First-principles data

Compound; Space group; System; lab value; Method; Bulk modulus B [GPa]
trigonal Sn2BO3Br; P321, #150; -; -; HSE06 hybrid DFT; 35
orthorhombic WAl2; Cmcm, #63; -; WAl2 (P6422): bulk modulus 168 GPa (powder X-ray diffraction in a diamond-anvil cell to 31.5 GPa); r2SCAN meta-GGA; 171
tetragonal Mo2OsB2; P4/mbm, #127; -; -; r2SCAN meta-GGA; 343
BaBON; P21/c; -; -; r2SCAN meta-GGA; 74
rock-salt scandium nitride; Fm-3m, #225; -; bulk modulus 221 GPa (powder, synchrotron XRD in a diamond anvil cell to 53.9 GPa); r2SCAN meta-GGA; 213
monoclinic Sr2PtZn2; C2/m, #12; -; -; r2SCAN meta-GGA; 40
hexagonal Co3Mn3Ge2Te4; P-6m2, #187; -; -; r2SCAN meta-GGA; 32
hexagonal Hf7Sn2N6; P-6m2, #187; -; -; r2SCAN meta-GGA; 184
Zr2NiAl3; R-3m; -; -; r2SCAN meta-GGA; 131
TiAg2; P6/mmm; -; -; PET-OMAD-S (machine-learned potential); 119
Mg2MnTeO6; R3; -; -; r2SCAN+U; 149
cubic Pd7Ag; Fm-3m, #225; -; -; r2SCAN meta-GGA; 170
Ba2MgAl7; P-4m2; -; -; r2SCAN meta-GGA; 51
monoclinic Nb8InC4; C2/m, #12; -; -; r2SCAN meta-GGA; 207
tetragonal HfIr; P4/mmm, #123; -; -; DFT-LDA; 238
rhombohedral SrB2PtO6; R-3, #148; -; -; GGA-PBEsol; 126
AuSc6Se5; C2/m; -; -; r2SCAN meta-GGA; 79
orthorhombic Ti2GaGe3; Amm2, #38; -; -; r2SCAN meta-GGA; 119
orthorhombic zirconium germanate; C2221, #20; -; ZrGeO4 (I41/a): bulk modulus 238 GPa; rigid-ion Morse (force field); 101
cubic Y2Rh6P; Fm-3m, #225; -; -; r2SCAN meta-GGA; 183
Ba3SrSn4O12; Pmmm; -; -; r2SCAN meta-GGA; 161
orthorhombic Sc2Nb3Ge3; Amm2, #38; -; -; r2SCAN meta-GGA; 140
MgScAg2; P4/mmm; on the lattice of MgYAg2; -; PET-OMat-S (machine-learned potential); 43
tetragonal YPd2Ag4; I4/mmm, #139; -; -; GGA-PBEsol; 125